First-principles data

Calculations on orthorhombic Ca3YSb2 [Immm, orthorhombic] with r2SCAN+rVV10 yield a Fermi-level DOS including spin-orbit effects of 0.45 per eV per atom.
Calculations on orthorhombic CaMgGa3 [Cmcm, orthorhombic] with DFT (r2SCAN) yield a ħω_p (intraband, unscreened) of 4.73 eV, a smallest principal value of unscreened ħω_p of 3.17 eV, a lowest plasmon excitation energy of 13.03 eV, a −ε1/ε2 at 633 nm of 0.01, a solar-weighted absorptance of an optically thick sample of 44 % and a fraction of daylight transmitted by a 10-nm-thick film of 28 %.
Calculations on trigonal Cu2RuO4 [P-3m1, trigonal] with DFT (r2SCAN) yield a maximum on-site magnetic moment of 0.61 Bohr magnetons, a saturation magnetization of 0.17 T, a magnitude of the spin polarisation P at the Fermi energy of 55 % and a lowest energy among non-FM spin configurations, referenced to FM of -50 meV per magnetic atom.
Calculations on monoclinic YAgSnTe3 [P21/m, monoclinic] with r2SCAN+rVV10 yield a number of electrons in occupied 4d states per Ag atom of 9.9, an occupied Ag 4d band center relative to the valence band maximum of -4.36 eV, a number of electrons in occupied 4d states per Y atom of 1.9, a number of electrons in occupied 5s states per Sn atom of 1.9, an occupied Sn 5s band center relative to the valence band maximum of -6.03 eV and a number of electrons in occupied 5p states per Sn atom of 1.8.
With DFT (r2SCAN), we obtain for trigonal Ta2VC3 [P-3m1, trigonal] a net spin moment of 0.0 μB per atom.
Calculations on trigonal SrMgZnF6 [P-31c, trigonal] with DFT (r2SCAN) yield a pressure coefficient of the highest-frequency mode of 7.1 cm-1/GPa, a Grüneisen parameter of the highest-frequency mode of 0.99, a lowest mode Grüneisen parameter γi, excluding modes below 50 cm-1 of -3.6 and a bulk modulus B of 73 GPa.
Calculations on monoclinic BaPt2SnBi [P21/m, monoclinic] with DFT (r2SCAN) yield a D_calc of 11.22 g/cm3, a ΔE vs. competing phases of -11 meV atom⁻¹, an E_coh of 4.58 eV per atom and a DOS at the Fermi level of 0.42 per eV per atom.
With vdW-DF2, we obtain for monoclinic Cu4SnPbTe6 [Cm, monoclinic] a N(E) within ~0.4 eV of EF of 0.574 states/eV per atom.
With r2SCAN+U, we obtain for triclinic nickel phosphate [P-1, triclinic] an elastic stiffness C44 of 55.8 GPa, an elastic stiffness C55 of 44.7 GPa, an elastic stiffness C66 of 57.3 GPa, an elastic stiffness C14 of -18.2 GPa, an elastic stiffness C15 of 25.0 GPa and an elastic stiffness C16 of 7.6 GPa.
With DFT (PBEsol), we obtain for monoclinic calcium metavanadate [C2/m, monoclinic] (under uniaxial strain of +1% in the [001] direction, other dimensions fixed) (remark: doubtful: a control may not isolate what it is meant to, or may not be quite as described; without LO-TO splitting) a highest-frequency Γ mode without LO–TO splitting of 991 cm⁻¹. Experiment gives unstrained CaV2O6 (C2/m) a highest zone-centre phonon of 958 cm⁻¹ (powder, Raman spectroscopy).
With DFT (LDA), we obtain for orthorhombic CoPd [Pmma, orthorhombic] a N(E) within ~0.2 eV of EF of 1.104 states/eV per atom, an avg. Fermi velocity vF of 2.670 10⁵ m/s, an electron spin polarization in an energy window around EF of -76.04 % and a max. atomic spin moment ms of 1.829 Bohr magnetons. Measurements on CoPd (alloy, Fm-3m) find an ordered moment of 2 μB (for Co, neutron diffuse scattering).
With HSE06 + SOC, we obtain for tetragonal copper magnesium tin selenide [P-42m, tetragonal] a hole effective density of states (Nv) at room temperature of 2.5e+19 per cm³.